| Compound | Symmetry | Case | Method | Remark | Result | experiment |
|---|---|---|---|---|---|---|
| lithium calcium orthosilicate | I-42m | mobile holes (h⁺) | r2SCAN + spin-orbit coupling | - | Seebeck coefficient at 300 K (doping 1e+18 per cm³) 624 μV/K; Seebeck coefficient at 300 K (doping 1e+19 per cm³) 427 μV/K; Seebeck coefficient at 300 K (doping 1e+20 per cm³) 240 μV/K; Seebeck coefficient at 300 K (doping 1e+21 per cm³) 119 μV/K | - |
| alpha-plumbous oxide | - | point defect Cl_O | HSE06 hybrid DFT | further charges may be stable | transition level above valence band (+1/0) 1.94 eV; transition level below conduction band (+1/0) 0.02 eV | - |
| WMoSe3S | P-6m2 | at 600 K | r2SCAN+rVV10 | - | frequency below which heat is carried (50%) 75 cm-1; frequency below which heat is carried (90%) 129 cm-1 | - |
| Cs2HgI | Cmcm | - | r2SCAN+rVV10 | - | nearest neighbours (Hg–Hg) 3.04 Å; nearest neighbours (Cs–I) 3.78 Å | - |
| CoNi3Se4 | P-43m | -1.5% biaxial strain in the (110) plane | MACE-MPA-0 (machine-learned potential) | - | energy relative to the unstrained cell 1.978 meV/atom; mean in-plane stress, positive in tension -1.172 GPa | - |
| huntite-type gadolinium ferroborate | - | - | HSE06+D3 | in its own antiferromagnetic order | net moment 0.00 μB per atom | - |
| yavapaiite-type BaGe(PO4)2 | - | neutral point defect V_Ge, Ge-rich | r2SCAN meta-GGA | - | unrelaxed formation energy 13.49 eV; change of net moment 2 μB | - |
| Ca3Ag3BiP2 | P-6 | - | PET-MAD-S 1.6 (machine-learned potential) | - | lowest optical phonon at the zone centre (negative if imaginary) 62.17 cm⁻¹ | - |
| WSeTe on MoSe2 | - | - | r2SCAN+rVV10 | - | binding energy 17.8 meV/Å²; spacing 3.73 Å; interface dipole -0.123 eV | - |
| InAl3AsSb3 | R3m | - | PET-OMAD-S (machine-learned potential) | without LO-TO splitting | top optical phonon 340 cm⁻¹ | - |
| ScInN2 | I41/amd | - | HSE06 hybrid DFT | - | calculated smallest direct gap 2.793 eV | - |
| Hf2NbGe2 | P4/mbm | - | PET-OMat-S (machine-learned potential) | - | shear modulus (Hill average) 89.95 GPa; Young's modulus (Hill average) 225.3 GPa; elastic constant C11 276.1 GPa; elastic constant C12 112.7 GPa; elastic constant C13 93.24 GPa; elastic constant C33 225.8 GPa | - |
| Y2Cu2Cd | P4/mbm | - | r2SCAN meta-GGA | - | shear modulus 21 GPa; Young's modulus 57 GPa | - |
| Co6Ge2B | Amm2 | - | GGA-PBEsol | - | current weighted mean free path at 300 K 1.1 nm; size of the currents spin polarisation 0.0 % | - |
| Rb2CdF2Cl2 | I4/mmm | - | B3LYP+SOC | without LO-TO splitting | top optical phonon 276 cm⁻¹ | - |
| perovskite scandium chromite | - | - | r2SCAN meta-GGA | - | energy of formation -3.13 eV per atom | - |
| chromium monogermanide | P213 | +1.5% biaxial strain in the (001) plane, other dimensions held | r2SCAN meta-GGA | - | lowest optical phonon at the zone centre (negative if imaginary) 113.8 cm⁻¹ | - |
| TaNbMoSi6 | P2 | - | GGA-PBEsol | - | density of states within about 0.2 eV of the Fermi level 0.326 states/eV per atom; shear modulus (Hill average) 153.1 GPa; Young's modulus (Hill average) 366.1 GPa; Poisson's ratio (Hill average) 0.195; longitudinal speed of sound in a polycrystal 7.543 km/s; transverse speed of sound in a polycrystal 4.641 km/s | - |
| CsCu2Br3 | Cmcm | neutral point defect V_Cs, Cs-rich | r2SCAN+rVV10 | - | unrelaxed formation energy 3.89 eV | - |
| ScMg2Pt2 | Pmmn | - | r2SCAN meta-GGA | - | plasma frequency 4.52 eV; rms Fermi velocity 5.89 ×10⁵ m/s; resistivity times mean free path 15.1 ×10⁻¹⁶ Ω m²; lowest plasma frequency 3.75 eV; highest plasma frequency 5.12 eV; resistivity times mean free path along best axis 12.5 ×10⁻¹⁶ Ω m² | - |
| RbLi2Sb | Pmmn | - | r2SCAN+rVV10 | - | energy above hull 0.0 meV/atom; cohesive energy 2.40 eV/atom; density 3.16 g/cm³; formation energy with spin-orbit coupling -0.684 eV/atom | - |
| Au4BiSb | F-43m | - | r2SCAN meta-GGA | - | colour CIELAB (L*) 78; colour CIELAB (a*) -2; colour CIELAB (b*) -5; colour CIELAB (C*) 5 | - |
| aluminium tetraoxycarbide | I-4 | - | HSE06 hybrid DFT | - | energy of formation -2.32 eV per atom | Al4CO4 (Cmc21): formation enthalpy -2303 kJ/mol, or -2.652 eV/atom (powder, 298.15 K, vapour pressure measurements) |
| Fe2Ni | C2/m | - | r2SCAN meta-GGA | - | states at the Fermi level per eV per atom of its element (Fe 3d) 0.54; states at the Fermi level per eV per atom of its element (Ni 3d) 0.99 | - |